| Formula | Symmetry | System | Theory | Atomic volume [Å³ per atom] | lab value |
|---|---|---|---|---|---|
| Li4CrO4 | Cmcm, no. 63 | - | r2SCAN+U | 9.6 | - |
| Cr4RuIr | F-43m, no. 216 | - | r2SCAN meta-GGA | 12.1 | - |
| Cr(NH3)4ICl2 | C2/m, no. 12 | - | r2SCAN+U+rVV10 | 11.6 | - |
| K3BiTe3 | P2_13, no. 198 | - | r2SCAN+rVV10 | 38.7 | volume 39.82 Å³/atom (diffraction) |
| Ge2ON2 | Cmc2_1, no. 36 | - | r2SCAN meta-GGA | 13.8 | volume 13.68 Å³/atom (diffraction) |
| Zr0.625Nb0.375O2 | P2_1/c, no. 14 | random mixed crystal | r2SCAN meta-GGA | 11.5 | - |
| ZnAlBO4 | I-4, no. 82 | biaxial ε∥ = +1.6%, (001) plane | vdW-DF-cx | 10.3 | - |
| Sc5Ag4Si | P4/mmm | - | DFT (PBEsol) | 18.9 | - |
| Pt2In | P63/mmc | -2% biaxial strain in the (0001) plane | r2SCAN meta-GGA | 16.5 | - |
| Li6GeO4Br2 | F-43m, no. 216 | - | r2SCAN meta-GGA | 13.6 | - |
| Ta2WAl9 | Fmmm, no. 69 | - | r2SCAN-L | 15.3 | - |
| Co3NiGa2 | P-3m1 | - | PET-OMat-S (machine-learned potential) | 11.6 | - |
| Ga8Te12S3 | C2/c, no. 15 | - | r2SCAN+rVV10 | 28.4 | - |
| SrMg2P2 | P-3m1, no. 164 | +2.4% [0001] uniaxial strain | r2SCAN meta-GGA | 23.5 | - |
| SrScZrPt2 | I-4m2, no. 119 | - | r2SCAN meta-GGA | 23.6 | - |
| MnNiP | P-62m | - | r2SCAN meta-GGA | 11.8 | - |
| NbRu2Zn | Immm, no. 71 | - | r2SCAN meta-GGA | 14.5 | - |
| NbIr2Cu | P4/mmm, no. 123 | - | HSE06 hybrid DFT | 14.2 | - |
| Cu6ZnGe | P-6m2 | - | r2SCAN meta-GGA | 12.1 | - |
| Cs2GeO3 | P2_1/c, no. 14 | - | r2SCAN meta-GGA | 22.9 | volume 22.51 Å³/atom (diffraction) |
| ilmenite-type ZnGeO3 | R-3, no. 148 | - | DFT (PBEsol) | 9.9 | - |
| TiPt4Al3 | Pmma, no. 51 | - | r2SCAN meta-GGA | 14.7 | - |
| Fe7Co | I4/mmm | - | r2SCAN meta-GGA | 11.6 | - |
| HoCoGe | Pnma, no. 62 | - | r2SCAN meta-GGA | 17.3 | - |